Simulation summary

formula, space group, theory, result, experiment
MgMoPt2 intermetallic, "P4/mmm, No. 123", DFT (r2SCAN), E_hull 65 meV/atom; cohesive energy 5.24 eV/atom; electronic DOS g(E_F) 0.51 per eV per atom; Sommerfeld parameter γ from the bare DOS at E_F 4.84 mJ/(mol K²); density 13.82 g/cc; formation enthalpy with spin-orbit coupling -0.550 eV/atom, -
calcium molybdenum oxide Ca2Mo3O8, "P-1, No. 2", r²SCAN+U, C_V at 50 K 31 J/(mol K); C_V at 100 K 95 J/(mol K); C_V at 200 K 196 J/(mol K); C_V at 298 K 250 J/(mol K); C_V at 600 K 302 J/(mol K); C_V at 1000 K 316 J/(mol K), -
Sc2SbTe5, "Pm, No. 6", "PET-MAD, harmonic, on a structure that the potential relaxed and DFT didn't", "first phononic band gap edge ratio from a machine-learned interatomic potential (upper/lower, 1 when there is no gap) 1; zero-point vibrational energy (ZPVE) from a machine-learning interatomic potential 20.9 meV/atom; MLIP vibrational entropy S_vib at 298 K 352.0 J/(mol K)", -
Ru2CuAl3, Cmmm, PBEsol+DMFT, γ 5.178 mJ/(mol K²), -
barium zirconium arsenide BaZrAs2, "R-3m, No. 166", r²SCAN+rVV10, E_hull 0.0 meV/atom; cohesive energy 4.93 eV/atom; electronic DOS g(E_F) 0.13 per eV per atom; Sommerfeld parameter γ from the bare DOS at E_F 1.24 mJ/(mol K²); density 5.89 g/cc, -
BaSr2CaZn intermetallic, "P4/mmm, No. 123", DFT (r2SCAN), E_hull 69 meV/atom; cohesive energy 1.88 eV/atom; electronic DOS g(E_F) 0.69 per eV per atom; Sommerfeld parameter γ from the bare DOS at E_F 8.10 mJ/(mol K²); density 2.87 g/cc, -
La2Rh3Cu intermetallic, "R-3m, No. 166", DFT (r2SCAN), E_hull 11 meV/atom; cohesive energy 5.31 eV/atom; electronic DOS g(E_F) 0.53 per eV per atom; Sommerfeld parameter γ from the bare DOS at E_F 7.44 mJ/(mol K²); density 9.80 g/cc, -
Y4BiSeS2, "P2/m, No. 10", DFT (r2SCAN), E_hull 53 meV/atom; cohesive energy 5.27 eV/atom; electronic DOS g(E_F) 0.35 per eV per atom; Sommerfeld parameter γ from the bare DOS at E_F 6.48 mJ/(mol K²); density 6.04 g/cc; formation enthalpy with spin-orbit coupling -1.867 eV/atom, -
Ca4MgAu5 intermetallic, "P4/mmm, No. 123", DFT (r2SCAN), E_hull 40 meV/atom; cohesive energy 3.48 eV/atom; electronic DOS g(E_F) 0.60 per eV per atom; Sommerfeld parameter γ from the bare DOS at E_F 14.2 mJ/(mol K²); density 8.72 g/cc; formation enthalpy with spin-orbit coupling -0.772 eV/atom, -
LaCr3O6, Cmcm, "harmonic phonons (r²SCAN+U, with PBEsol+U's Born charges)", "ratio of upper to lower edge of the lowest phonon band gap (r2SCAN+U, 1 if no gap) 1.05; zero-point vibrational energy (ZPVE) calculated with r2SCAN+U 72.4 meV/atom; S_vib (298 K, r2SCAN+U) 161 J/(mol K); r2SCAN+U harmonic constant-volume heat capacity at 298 K 184 J/(mol K)", -
YMgIn intermetallic, "P-62m, No. 189", DFT (r2SCAN), vib. entropy (50 K) 12.6 J/(mol K); vib. entropy (100 K) 39.9 J/(mol K); vib. entropy (200 K) 82.2 J/(mol K); vib. entropy (298 K) 109.8 J/(mol K); vib. entropy (600 K) 160.8 J/(mol K); vib. entropy (1000 K) 198.9 J/(mol K), -
Cu2FeAlO4, P-3m1, r²SCAN+U, C_V at 50 K 25.6 J/(mol K); C_V at 100 K 59.2 J/(mol K); C_V at 200 K 116.8 J/(mol K); C_V at 298 K 149.6 J/(mol K); C_V at 600 K 184.0 J/(mol K); C_V at 1000 K 193.6 J/(mol K), -
rubidium uranium vanadium sulfide Rb2U2VS6, "C2/m, No. 12", r²SCAN+rVV10, E_hull 34 meV/atom; cohesive energy 5.02 eV/atom; electronic DOS g(E_F) 0.17 per eV per atom; Sommerfeld parameter γ from the bare DOS at E_F 4.5 mJ/(mol K²); density 4.86 g/cc; formation enthalpy with spin-orbit coupling -1.655 eV/atom, -
Y5Sb4Te, "I4/m, No. 87", r²SCAN+rVV10, E_hull 0.0 meV/atom; cohesive energy 5.02 eV/atom; electronic DOS g(E_F) 0.21 per eV per atom; Sommerfeld parameter γ from the bare DOS at E_F 5.1 mJ/(mol K²); density 5.98 g/cc; formation enthalpy with spin-orbit coupling -1.477 eV/atom, -
Pa2Se2S, R-3m, r²SCAN+rVV10, E_hull 37 meV/atom; cohesive energy 6.10 eV/atom; electronic DOS g(E_F) 0.78 per eV per atom; Sommerfeld parameter γ from the bare DOS at E_F 9.15 mJ/(mol K²); density 8.45 g/cc; formation enthalpy with spin-orbit coupling -1.690 eV/atom, -
cadmium arsenide CdAs2, "P41212, No. 92", r²SCAN+rVV10, vib. entropy (50 K) 19.2 J/(mol K); vib. entropy (100 K) 46.5 J/(mol K); vib. entropy (200 K) 87.9 J/(mol K); vib. entropy (298 K) 115.5 J/(mol K); vib. entropy (600 K) 166.2 J/(mol K); vib. entropy (1000 K) 204.3 J/(mol K), -
KNa2BO3, "Pmmn, No. 59", DFT (r2SCAN), C_V at 50 K 25.9 J/(mol K); C_V at 100 K 68.6 J/(mol K); C_V at 200 K 110.6 J/(mol K); C_V at 298 K 130.2 J/(mol K); C_V at 600 K 156.8 J/(mol K); C_V at 1000 K 167.3 J/(mol K), -
Y2ZrFe9 intermetallic, "R-3m, No. 166", DFT (r2SCAN), E_hull 77 meV/atom; cohesive energy 4.65 eV/atom; electronic DOS g(E_F) 0.61 per eV per atom; Sommerfeld parameter γ from the bare DOS at E_F 17.4 mJ/(mol K²); density 7.00 g/cc, -
strontium iron ruthenium oxide SrFeRuO6, "P312, No. 149", r²SCAN+U, C_V at 50 K 27.0 J/(mol K); C_V at 100 K 66.6 J/(mol K); C_V at 200 K 131.4 J/(mol K); C_V at 298 K 168.3 J/(mol K); C_V at 600 K 207.0 J/(mol K); C_V at 1000 K 217.8 J/(mol K), -
titanium selenide TiSe, "P-6m2, No. 187", DFT (r2SCAN), entropy at 298.15 K 53.32 J/(mol K), -
tantalum molybdenum gallium carbide TaMo3Ga2C2, "P3m1, No. 156", DFT (r2SCAN), E_hull 69 meV/atom; cohesive energy 5.95 eV/atom; electronic DOS g(E_F) 0.53 per eV per atom; Sommerfeld parameter γ from the bare DOS at E_F 10.08 mJ/(mol K²); density 9.72 g/cc; formation enthalpy with spin-orbit coupling -0.234 eV/atom, -
Ti2Co3Pt3 intermetallic, "Pmmm, No. 47", DFT (r2SCAN), E_hull 6 meV/atom; cohesive energy 5.70 eV/atom; electronic DOS g(E_F) 0.30 per eV per atom; Sommerfeld parameter γ from the bare DOS at E_F 5.60 mJ/(mol K²); density 13.28 g/cc; formation enthalpy with spin-orbit coupling -0.624 eV/atom, -
yttrium boride YB4, "P4/mbm, No. 127", DFT (r2SCAN), V(300 K) 10.26 Å³/atom; density at 300 K 4.28 g/cc; static bulk modulus 183 GPa; bulk modulus B at 0 K 177 GPa; bulk modulus B at 300 K 176 GPa; isobaric heat capacity at 300 K 73.0 J/(mol K), "volume = 10.16 Å³/atom (diffraction), density = 4.36 g/cm³ (tetragonal, theoretical density), bulk modulus = 185 GPa (powder, high-pressure X-ray diffraction)"
Y3Ni8Ir intermetallic, "R-3m, No. 166", DFT (r2SCAN), E_hull 0.0 meV/atom; cohesive energy 5.15 eV/atom; electronic DOS g(E_F) 0.75 per eV per atom; Sommerfeld parameter γ from the bare DOS at E_F 21.2 mJ/(mol K²); density 8.86 g/cc; formation enthalpy with spin-orbit coupling -0.422 eV/atom, -